r²SCAN gives AsP$_2$Y$_3$ in P$\bar{3}$m1 an enthalpy of formation of -1.9 eV atom⁻¹.
Measurements on LiBO2 (P21/c) find an optical gap of 7.56 eV (vacuum-UV transmission cutoff). r2SCAN + spin-orbit coupling predicts that LiBO2 in I-42d has a SOC-corrected r2SCAN band gap of 8.14 eV.
r2SCAN+rVV10 gives NO$_3$PSr$_2$ in Pnma a mass density of 4.63 g/cm³, an energy above the lowest-energy combination of other phases of -46 meV atom⁻¹ and a cohesive energy (E$_{coh}$) of 5.68 eV atom⁻¹.
r²SCAN predicts that AlN$_3$Zr$_4$ in P6$_3$/mmc has an imaginary part of the interband dielectric function at 0.5 eV of 47, an imaginary part of the interband dielectric function at 0.75 eV of 48, an imaginary part of the interband dielectric function at 1 eV of 62, an imaginary part of the interband dielectric function at 1.25 eV of 36, an imaginary part of the interband dielectric function at 1.5 eV of 32 and an imaginary part of the interband dielectric function at 2 eV of 28.
HSE06 predicts that CaF$_5$Pd in Immm has an electronic contribution to the dielectric constant of 3.11, an index of refraction (n) of 1.76, an optical anisotropy Δn of 0.548, an electronic zero-frequency reflectivity R(0) of 0.076 and an electronic part of the polarisability (α$_{el}$) of 10.7 Å³ per formula unit.
r2SCAN+rVV10 gives the Pt$_3$Te$_4$ (0001)/NaLuS$_2$ (0001) interface (remark: this method failed a lab check: work of separation) a work of separation of 0.409 J/m2.
r2SCAN+rVV10 gives amorphous As20Se80 (remark: a learned potential made the glass) a ρ of 4.279 g/cm³, an elastic modulus of 12.311 GPa, an average coordination number of 2.200, an avg. bond length of 2.396 Å and an energy of formation of 0.031 eV atom⁻¹.
r²SCAN gives AgCaSr$_3$ in Cm a mass density of 3.12 g/cm³.
r²SCAN gives Mn$_8$Ru in I4/mmm a ρλ along the worst axis of 40.5 ×10⁻¹⁶ Ω m² and a spin polarisation of the current of 42 %.
r²SCAN predicts that ordered Ba$_{0.8}$Sr$_{0.2}$F$_2$ in I4/m (at 300 K) has a median mean free path (MFP) of heat-conducting phonons of 46 nm, a median group velocity of heat-carrying phonons of 2.3 km/s and a median relaxation time τ of the heat carriers of 18 ps.
r2SCAN+rVV10 gives Pm-3m MgPd(111) on P-31m Ta2N(0001) a work of separation of 3.63 J/m2, a shortest distance across the interface of 2.50 Å and a contact potential difference Φ(MgPd) − Φ(Ta$_2$N) of -0.528 eV.
r2SCAN+U shifted to the HSE06 gap gives FeO$_6$RhSr$_3$ in R$\bar{3}$c a calculated E$_{onset}$ − E$_g$ of 0.08 eV, an energy at which direct absorption first reaches 10 per micrometre of 3.06 eV, a linear absorption coefficient (direct transitions, 589 nm) of 0.00 per μm and an ideal solar cell efficiency η (thickness L = 0.5 μm, direct absorption) of 6.8 %.
r2SCAN+rVV10 gives Y2SnSe4 in Cmcm a mean Bader atomic volume of yttrium of 15.2 Å³, a mean Bader atomic volume of tin of 24.3 Å³ and a mean Bader atomic volume of selenium of 34.1 Å³.
r2SCAN + spin-orbit coupling gives Fe$_4$PtRh$_5$ in P4/mmm a magneto-crystalline anisotropy energy density K$_{MCA}$ of -5.16 MJ/m³, an E$_{MAE}$ of -1.1 meV per magnetic atom and a spin magnetization of 1.62 T.
r²SCAN predicts that Na5Sn2 in R-3m has a N(E$_F$) of 0.25 per eV per atom.
r²SCAN predicts that AgCaCuLa in F$\bar{4}$3m has a minimum calcium–copper bond distance d$_{min}$ of 3.18 Å, a minimum lanthanum–silver bond distance d$_{min}$ of 3.18 Å and a minimum lanthanum–copper bond distance d$_{min}$ of 3.18 Å.
PBEsol gives V2In in Cmcm a calculated VBM–CBM gap of 0.0 eV.
HSEsol gives AsCuZr$_3$ in Cmcm (remark: doubtful: it relaxed to a cell whose proportions differ from the given one's by over 8%) a calculated VBM–CBM gap of 0.0 eV.
HSE06 gives the (0 0 1) surface plane of SSe in Fddd (terminated by Se over 2 S, from the bulk band edges) a conduction band minimum below the vacuum level of 3.5 eV.
HSE06 + spin-orbit coupling gives electrons in SrCaMo2O8 in I-4m2 an absolute Seebeck coefficient S(T = 900 K) at doping level N = 1e+18 cm⁻³ of -660 μV K⁻¹, an absolute Seebeck coefficient S(T = 900 K) at doping level N = 1e+19 cm⁻³ of -462 μV K⁻¹, an absolute Seebeck coefficient S(T = 900 K) at doping level N = 1e+20 cm⁻³ of -267 μV K⁻¹ and an absolute Seebeck coefficient S(T = 900 K) at doping level N = 1e+21 cm⁻³ of -98 μV K⁻¹.
r2SCAN+rVV10 gives C$_{14}$H$_{12}$CuN$_4$O$_4$ in P2$_1$/c a density of states effective mass for electrons of 15 mₑ, an effective DOS N$_c$ (T = 300 K) of 1.4e+21 cm^-3, a CB1–CB2 separation within the CBM spin channel of 0.00 eV, a separation between the spin-up and spin-down conduction band minima of 1.25 eV, a m$_{dh}$* of 13 mₑ and a valence band effective density of states N$_v$ at 300 K of 1.1e+21 cm^-3.
r²SCAN predicts that Ca2NiIr2 in Immm has a bare plasma frequency ω$_{pl}$ of 5.55 eV, an RMS Fermi velocity of 7.35 ×10⁵ m/s, a ρλ of 12.3 ×10⁻¹⁶ Ω m², a smallest principal plasma frequency of 1.37 eV, a maximum Drude plasma frequency of 7.86 eV and a resistivity scaling figure of merit ρλ for the best axis of 6.36 ×10⁻¹⁶ Ω m².
r²SCAN gives Fe$_3$GaSc$_2$ in R$\bar{3}$m a Ga 4p PDOS per atom integrated over occupied states of 2.9 and a DOS-weighted average of E − E$_F$ over occupied Ga 4p states of -2.92 eV.
PBEsol predicts that a substitutional Ge impurity at the Sn site (Ge$_{Sn}$) (site 2 of 2) in MgSe$_5$Sn$_4$ in C2/m (1 in 12) has a substitution energy E$_{sub}$ of 0.5 eV.